With r2SCAN+rVV10, we obtain for Zn2In2N3F in Pmc21, No. 26 a volume of 14.2 Å³ per atom.
As measured, ZrB2 (P6/mmm) has a volume of 10.18 Å³/atom (diffraction). Calculations on AlB2-type ZrB2 with DFT-PBE yield a volume of 10.3 Å³ per atom.
With DFT-r2SCAN, we obtain for Na4Mg5Se5Cl4 in I4/mmm, No. 139 a volume of 21.0 Å³ per atom.
Calculations on Ho3Pd3GaGe2 in P-62m, No. 189 with DFT-PBE yield a volume of 19.3 Å³ per atom.
As measured, unstrained ZnTe (F-43m) has a volume of 28.22 Å³/atom (diffraction). With CHGNet 0.3.0 (machine-learned potential), we obtain for cubic ZnTe (-0.5% (111) biaxial strain) a volume of 29.6 Å³ per atom.
Calculations on Ba4Cu2S3 in P-3m1, No. 164 with DFT-PBEsol yield a volume of 29.0 Å³ per atom.
Calculations on TiTa2W in Fm-3m with r2SCAN+rVV10 yield a volume of 16.9 Å³ per atom.
Experiment gives BiCd4O(BO3)3 (Cm) a volume of 12.21 Å³/atom (293 K, diffraction). With DFT-PBE, we obtain for BiCd4O(BO3)3 in Cm, No. 8 a volume of 12.7 Å³ per atom.
With DFT-r2SCAN, we obtain for cubic MgZrF6 a volume of 15.9 Å³ per atom.
Calculations on CoNiCdGe in P4mm, No. 99 with MACE-MPA-0 (machine-learned potential) yield a volume of 13.8 Å³ per atom.
Calculations on V2WC2 in Cmcm, No. 63 with DFT-r2SCAN yield a volume of 10.4 Å³ per atom.
With r2SCAN+rVV10, we obtain for Li2ZnSe2 in P3m1 a volume of 18.7 Å³ per atom.
With rev-vdW-DF2, we obtain for Hf3Se4Te2 in P-3m1, No. 164 a volume of 26.5 Å³ per atom.
With r2SCAN+U, we obtain for Co2TeO6 in P312, No. 149 a volume of 10.1 Å³ per atom.
Calculations on TaMo2 in P-3m1, No. 164 with DFT-PBEsol yield a volume of 16.0 Å³ per atom.
In the lab, Sn2P2S6 (Pc) shows a volume of 22.86 Å³/atom (diffraction). With r2SCAN+rVV10, we obtain for Sn2P2S6 in Pc a volume of 23.4 Å³ per atom.
Calculations on La5Y in P63/mmc with DFT-r2SCAN yield a volume of 36.5 Å³ per atom.
Calculations on HgAlO2 in R-3m, No. 166 with DFT-PBEsol yield a volume of 11.6 Å³ per atom.
Experimentally, unstrained NiSi3P4 (I-42m) has a volume of 17.22 Å³/atom (diffraction). With SevenNet-0 (machine-learned potential), we obtain for NiSi3P4 in I-42m (+2% biaxial strain in the (001) plane) a volume of 17.8 Å³ per atom.
Experimentally, Tl2NaRhF6 (Fm-3m) has a volume of 15.49 Å³/atom (diffraction). Calculations on Tl2NaRhF6 in Fm-3m, No. 225 with DFT-r2SCAN yield a volume of 15.2 Å³ per atom.
Calculations on Y2FeCo3 in P63/mmc, No. 194 with DFT-PBEsol yield a volume of 14.9 Å³ per atom.
Calculations on PdICl in P3m1, No. 156 with r2SCAN+rVV10 yield a volume of 28.6 Å³ per atom.
With DFT-r2SCAN, we obtain for RbNiCrF6 in P42/mmc, No. 131 a volume of 13.7 Å³ per atom.
Experiment gives La5Bi3Br (P63/mcm) a volume of 31.03 Å³/atom (diffraction). With DFT-r2SCAN, we obtain for La5Bi3Br in P63/mcm, No. 193 a volume of 31.9 Å³ per atom.
With DFT (LDA), we obtain for CsBaInTe3 in C2/m, No. 12 a volume of 41.1 Å³ per atom.
Experiment gives Na2Te (Fm-3m) a volume of 32.60 Å³/atom (diffraction). Calculations on antifluorite Na2Te with PET-OMat-S (machine-learned potential) yield a volume of 32.9 Å³ per atom.
Calculations on Sr3Ga3Si2AsO14 in P321, No. 150 with DFT-PBEsol yield a volume of 12.6 Å³ per atom.
When unstrained Pd (Fm-3m) is measured, the volume is 14.71 Å³/atom (diffraction). Calculations on fcc Pd (+2.4% uniaxial strain parallel to [001]) with MEAM (force field) yield a volume of 14.8 Å³ per atom.
With DFT-r2SCAN, we obtain for CaZn(SCN)4 in C2, No. 5 a volume of 20.0 Å³ per atom.
With DFT-r2SCAN, we obtain for SrMgSi in Pnma, No. 62 a volume of 25.3 Å³ per atom.
Experiment gives Ga (Cmce) at ambient pressure a volume of 19.47 Å³/atom (diffraction). With DFT-r2SCAN, we obtain for alpha-Ga (under 20 GPa pressure) a volume of 15.8 Å³ per atom.
Calculations on LiSr2CuN2 in C2/m with r2SCAN+rVV10 yield a volume of 19.2 Å³ per atom.